Cs₄CuGaTe₄ (I222) by HSE06 hybrid DFT -> calculated smallest direct gap 2.49 eV
K₂Ce(PO₄)₂ (I4₁/amd) by HSE06+D3 -> calculated smallest direct gap 3.42 eV [experiment: K2Ce(PO4)2 (P21/c): band gap = 2.46 eV (optical absorption)]